compound, space group, method, remark, result, measured
monoclinic NdCuMgSe₃, P2₁/m, HSE06, 4f levels left out, calculated minimum direct energy gap 1.48 eV, -
monoclinic wolframite-type copper tungstate, -, r2SCAN, -, calculated minimum direct energy gap 1.04 eV; calculated E_g^SOC 0.96 eV, "CuWO4 (P-1): optical gap 2.3 eV (from a fit that assumes an indirect gap, at room temperature, by optical absorption, on a single crystal)"
orthorhombic CdSnAsP, I2₁2₁2₁, HSE06, -, calculated minimum direct energy gap 0.75 eV, -
tetragonal Na₂Zn₂O₃, P4₃2₁2, HSE06, -, calculated minimum direct energy gap 2.94 eV; calculated E_g^SOC 2.94 eV, -
orthorhombic Fr₂S₂, Immm, HSE06, -, calculated minimum direct energy gap 2.52 eV; calculated E_g^SOC 2.31 eV; calculated minimum direct band gap with spin-orbit coupling 2.52 eV, -
monoclinic Ra₂SrPuO₆, P2₁/c, r2SCAN, -, calculated minimum direct energy gap 0.90 eV, -
scheelite-type bismuth arsenate, -, HSE06, -, calculated minimum direct energy gap 4.57 eV, -
2H-LiTaS2, P63/mmc, HSE06, -, calculated minimum direct energy gap 2.13 eV; calculated E_g^SOC 1.12 eV; calculated minimum direct band gap with spin-orbit coupling 2.03 eV, -
monoclinic K₂Pb₂Te₂Se, C2/m, HSE06, -, calculated minimum direct energy gap 1.38 eV; calculated E_g^SOC 0.63 eV; calculated minimum direct band gap with spin-orbit coupling 0.91 eV, -
monoclinic KHf(CO₃)(PO₄), P2₁, HSE06, -, calculated minimum direct energy gap 6.84 eV; calculated E_g^SOC 6.84 eV; calculated minimum direct band gap with spin-orbit coupling 6.84 eV, -
C2HN3PbS, Pbca, HSE06, -, calculated minimum direct energy gap 3.09 eV; calculated E_g^SOC 2.75 eV; calculated minimum direct band gap with spin-orbit coupling 2.75 eV, -
ZnGa2SiAs4, I-42m, HSE06, -, calculated minimum direct energy gap 1.68 eV, -